Simulation summary

## ZrBaTeO₆ [P3̄1c]
r2SCAN results
G: 38.0 GPa
E-modulus: 99.8 GPa
Poisson ratio: 0.31
density: 5.15 g cm⁻³
bulk modulus: 79.3 GPa
universal anisotropy factor AU: 1.3

## NbRuP [Pnma]
r2SCAN results
G: 124 GPa
E-modulus: 323 GPa
Poisson ratio: 0.30
density: 8.84 g cm⁻³
bulk modulus: 267 GPa
universal anisotropy factor AU: 0.13

## rock salt scandium monoarsenide [Fm3̄m]
r2SCAN results
G: 61 GPa
E-modulus: 151 GPa

## Ba2CuO2Cl [R-3m]
r2SCAN+rVV10 results
G: 15 GPa
E-modulus: 42 GPa

## Zn₇Pd₄La₃ [C2/m]
r2SCAN results
G: 22.5 GPa
E-modulus: 62.2 GPa
Poisson ratio: 0.38
density: 8.06 g cm⁻³
bulk modulus: 88.2 GPa
universal anisotropy factor AU: 0.68

## MgSn2Se4 [C2/m]
r2SCAN+rVV10 results
G: 25.5 GPa
E-modulus: 64.0 GPa
Poisson ratio: 0.26
density: 5.48 g cm⁻³
bulk modulus: 43.5 GPa
universal anisotropy factor AU: 0.51

## Ta₈B₁₁ [Imm2]
r2SCAN results
G: 230 GPa
E-modulus: 551 GPa

## orthorhombic silicon(IV) sulfide
r2SCAN+rVV10 results
G: 8.0 GPa
E-modulus: 20.8 GPa
Poisson ratio: 0.30
density: 2.10 g cm⁻³
bulk modulus: 12.0 GPa
universal anisotropy factor AU: 24
expt.: density = 2020 kg/m³ (298 K)

## NbAs (niobium monoarsenide) [I4₁md]
r2SCAN results
G: 97.2 GPa
E-modulus: 245 GPa
Poisson ratio: 0.26
density: 7.92 g cm⁻³
bulk modulus: 170 GPa
universal anisotropy factor AU: 0.50
expt.: density = 7.93 g/cm³ (tetragonal), bulk modulus = 180 GPa (tetragonal, high-pressure XRD)

## GaPd₃La₄ [Pmm2]
r2SCAN results
G: 16.3 GPa
E-modulus: 45.0 GPa
Poisson ratio: 0.38
density: 7.46 g cm⁻³
bulk modulus: 63.0 GPa
universal anisotropy factor AU: 0.62

## ZrPt₂O₆ [P3̄1m]
r2SCAN results
G: 92.9 GPa
E-modulus: 245 GPa
Poisson ratio: 0.32
density: 9.26 g cm⁻³
bulk modulus: 210 GPa
universal anisotropy factor AU: 1.1

## GaRuCrHf [F4̄3m]
r2SCAN results
G: 95.3 GPa
E-modulus: 241 GPa
Poisson ratio: 0.27
density: 10.9 g cm⁻³
bulk modulus: 171 GPa
universal anisotropy factor AU: 0.35

## Ba8RhPt2Au [P2/m]
r2SCAN results
G: 9.9 GPa
E-modulus: 25.9 GPa
Poisson ratio: 0.31
density: 5.60 g cm⁻³
bulk modulus: 22.8 GPa
universal anisotropy factor AU: 0.36

## Mg₃Y₄ [I4/mmm]
r2SCAN results
G: 22.6 GPa
E-modulus: 57.5 GPa
Poisson ratio: 0.27
density: 3.50 g cm⁻³
bulk modulus: 41.7 GPa
universal anisotropy factor AU: 4.7

## Pt₂KTe₃ [R3̄m]
r2SCAN+rVV10 results
G: 15.7 GPa
E-modulus: 40.4 GPa
Poisson ratio: 0.28
density: 7.67 g cm⁻³
bulk modulus: 26.6 GPa
universal anisotropy factor AU: 1.7

## AlMn₃Y₂ [R3̄m]
r2SCAN results
G: 49.1 GPa
E-modulus: 117 GPa
Poisson ratio: 0.19
density: 5.03 g cm⁻³
bulk modulus: 63.7 GPa
universal anisotropy factor AU: 0.08